Simulation summary

hybrid DFT (HSE06) gives NbCu3Po4 in P-43m a computed band gap of 1.2 eV.
hybrid DFT (HSE06) predicts that CdZn2Te3 in P3m1 has a computed band gap of 1.7 eV.
hybrid DFT (HSE06) predicts that Cs3Ca2F7 in I4/mmm has a computed band gap of 8.5 eV.
hybrid DFT (HSE06) gives KPu2F6 in I4/mmm a computed band gap of 0.0 eV.
AK13 gives C5H10N10O2 in P-1 (at 2 GPa) a computed band gap of 3.8 eV.
hybrid DFT (HSE06) predicts that L21 Fe2TiSn has a computed band gap of 0.0 eV.
DFT (r2SCAN) gives V3Cr2 in I4/mmm a computed band gap of 0.0 eV.
hybrid DFT (HSE06) gives K2TlPu3O12 in R-3m a computed band gap of 2.1 eV.
hybrid DFT (HSE06) gives BaCd2P2 in P-3m1 a computed band gap of 1.5 eV. When it is measured, the band gap is 1.51 eV (extrapolated with Varshni's formula, for 0 K, by photoluminescence).
optB88-vdW+SOC gives WMoCo in P3m1 a computed band gap of 0.0 eV.
HISS gives InAlNSb in R3m a computed band gap of 0.0 eV.
hybrid DFT (HSE06) gives Li2ZrF6 in P2_1/c a computed band gap of 8.6 eV.
hybrid DFT (HSE06) predicts that LaAsSb in P4/nmm has a computed band gap of 0.0 eV.
hybrid DFT (HSE06) predicts that ScInSe3 in Cmc2_1 has a computed band gap of 1.4 eV.
r2SCAN+rVV10 predicts that Tl3U2NpS6 in C2/m has a computed band gap of 0.2 eV.
DFT (r2SCAN) gives Zr11Ni4Zn9 in Cmmm a computed band gap of 0.0 eV.
DFT (r2SCAN) gives CsRbNaF3 in P21/m a computed band gap of 6.3 eV.
WC gives In3Cu2Co2Sb3 in P3m1 a computed band gap of 0.0 eV.
r2SCAN+rVV10 gives CuTaWO7 in P1 a computed band gap of 0.4 eV.
DFT-LDA predicts that Al2SSe2(110) surface in Imm2 (10.8 Å thick layer) has a computed band gap of 2.3 eV.
optB88-vdW predicts that HfAu2 in I4/mmm has a computed band gap of 0.0 eV.
B3PW91 predicts that AgCuMgSnTe4 in I-4 (uniaxial strain ∥ [001]: +1%) has a computed band gap of 1.1 eV.
DFT (r2SCAN) gives Mg3AgAu5 in P63/mcm a computed band gap of 0.0 eV.
hybrid DFT (HSE06) gives Tb3Se4 in I-43d (remark: 4f levels left out) a computed band gap of 0.0 eV.